DFT results

At the HSE06 hybrid DFT level, monoclinic ordered Al0.5In1.5S2Se (Cm, monoclinic) shows a theoretical band gap of 2.75 eV.
At the r2SCAN meta-GGA level, Y2Mn7B3 (P6/mmm) shows a theoretical band gap of 0.00 eV.
According to HSE06 hybrid DFT, CuAl2Si2As5 (C2) has a theoretical band gap of 0.98 eV.
According to HSE06 hybrid DFT, NaAu(SeO3)2 (P-1) has a theoretical band gap of 3.59 eV.
At the r2SCAN meta-GGA level, orthorhombic LaMgZn5 intermetallic (Pnma, orthorhombic) shows a theoretical band gap of 0.00 eV.
According to HSE06 hybrid DFT, orthorhombic Cs3Sn2Br4Cl3 (Immm, orthorhombic) has a theoretical band gap of 1.42 eV.
According to PBEsol+D3, BeO (P42/mnm) has a theoretical band gap of 7.16 eV. Experimentally, BeO (wurtzite, P63mc) has a band gap of 10.6 eV.
At the HSE06 hybrid DFT level, orthorhombic ytterbium orthochromite (Pnma, orthorhombic) shows a theoretical band gap of 3.57 eV.
According to r²SCANh, MgIn2GeN4 (Pc) has a theoretical band gap of 2.07 eV.
At the HSE06 hybrid DFT level, tetragonal Na2LiPSe4 (I-4, tetragonal) shows a theoretical band gap of 2.30 eV.
At the HSE06 hybrid DFT level, perovskite CaOsO3 shows a theoretical band gap of 0.23 eV.
According to r2SCAN meta-GGA, Ca2LaCu2GaO7 (P1) has a theoretical band gap of 0.23 eV.